formula & symmetry & case & theory & result & experimental value \\
\hline
Ag2Nb(S2)(P2S6) & Pnma & - & PBE & cell parameter a 12.518 Å; lattice constant b 26.868 Å; unit-cell edge length c 6.895 Å & a = 12.219, b = 26.372, c = 6.752 Å (diffraction, on the paper's own axes) \\
Ag$_7$Al & #2 & - & r²SCAN & cell parameter a 4.998 Å; lattice constant b 5.004 Å; unit-cell edge length c 5.772 Å; D$_{calc}$ 9.556 g/cc; nearest-neighbor distance averaged over all atoms 2.839 Å & - \\
S$_7$TaTeW$_3$ & #156 & uniaxial [11-20] strain of -1.5% & r²SCAN+D3(BJ) & cell parameter a 3.245 Å; unit-cell edge length c 25.17 Å; D$_{calc}$ 7.920 g/cc; nearest-neighbor distance averaged over all atoms 2.441 Å; minimum first-shell distance around S 2.395 Å; longest center-to-vertex distance in the S coordination polyhedron 2.454 Å & - \\
Ir4Bi4Se3S & R3 & - & HSE06 & cell parameter a 8.834 Å; unit-cell edge length c 10.92 Å; D$_{calc}$ 12.65 g/cc; nearest-neighbor distance averaged over all atoms 2.561 Å & - \\